Calculated properties

When Mn3PS8 (space group R-3m, No. 166) (calculated at 600 K) is calculated with r2SCAN+rVV10, the phonon frequency below which 50% of the heat is carried is 89 cm-1 and the phonon frequency below which 90% of the heat is carried is 193 cm-1.
We ran r2SCAN+rVV10 on amorphous Hf53Zr47 oxide (remark: a learned potential made the glass) and found that its average Born dynamical charge of hafnium is 5.02 e, its average Born dynamical charge of oxygen is -2.54 e and its average Born dynamical charge of zirconium is 5.17 e.
We ran r2SCAN meta-GGA on La3YS4 (space group C2/m, No. 12) and found that its single-crystal elastic constant C44 is 37.3 GPa, its single-crystal elastic constant C55 is 53.1 GPa, its single-crystal elastic constant C66 is 78.5 GPa, its single-crystal elastic constant C15 is -12.2 GPa, its single-crystal elastic constant C25 is -25.9 GPa and its single-crystal elastic constant C35 is 37.1 GPa.
When CaYCuTe3 (space group Cmcm) is calculated with r2SCAN+rVV10, the EFG tensor eigenvalue Vzz for Cu is 0.79 ×10²¹ V/m², the η of the EFG at Cu is 0.45, the absolute value of eQV_zz/h at the copper nucleus is 4.19 MHz and the highest pure quadrupole resonance frequency of copper is 2.16 MHz.
When ordered chalcopyrite ZnSnP2 (calculated at 300 K) is calculated with r2SCAN meta-GGA, the lattice thermal conductivity (κl) along [100] is 38 W/mK, the lattice contribution to the b-axis thermal conductivity is 38 W/mK and the κ_lat (c axis) is 39 W/mK. Experimentally, it has a thermal conductivity of 4.2 W/(m K) (polycrystal, 300 K, flash thermal diffusivity).
We ran r2SCAN meta-GGA on Ni5AuAl6 (space group Cmmm, No. 65) and found that its dNN(Ni–Al) is 2.44 angstrom and its dNN(Au–Al) is 2.59 angstrom.
When a Mg-for-Ga substitution (Mg_Ga) in GaAl3O6 (space group P-1, No. 2) is calculated with DD-RSH-CAM (remark: further charges may be stable), the full width at half maximum of the emission band at 300 K for electron capture at charge 0 is 0.87 eV.
When Ca2Mg3Ga2 (space group C2/m) is calculated with r2SCAN meta-GGA, the D(EF) is 0.43 per eV per atom.
When moctezumite (PbUTe2O8) is calculated with r2SCAN+rVV10, the electron occupation of the 5f subshell per uranium atom is 2.5, the barycentre of the filled part of the U 5f band referenced to the valence band edge Ev is -2.00 eV, the electron occupation of the 5s subshell per tellurium atom is 1.4, the barycentre of the filled part of the Te 5s band referenced to the valence band edge Ev is -7.83 eV, the electron occupation of the 5p subshell per tellurium atom is 1.9 and the barycentre of the filled part of the Te 5p band referenced to the valence band edge Ev is -3.96 eV.
We ran r2SCAN meta-GGA on CoNiZnGe (space group F-43m) and found that its CIELAB lightness L* is 73, its a* is -1, its colour coordinate b* is -1 and its C*ab is 2.
When Sr3Al3Ge2SbO14 (space group P321, No. 150) is calculated with r2SCAN meta-GGA, the highest lattice vibrational frequency is 894 cm-1, the highest zone-center longitudinal optical phonon frequency is 886 cm-1, the ⟨ωph⟩ is 400 cm-1, the θD (from mean phonon frequency) is 767 K, the width of the largest phonon bandgap is 79 cm-1 and the zero-point vibrational energy is 74.4 meV atom⁻¹.
We ran r2SCAN with spin–orbit coupling on holes in Sr2YSbO6 (space group P21/c) (remark: The holes are so heavy that they may hop rather than move in bands, which the calculation assumes) and found that its maximum PF/τ at 300 K is 15 ×10¹⁰ W/(m K² s) and its maximum PF/τ at 900 K is 21 ×10¹⁰ W/(m K² s).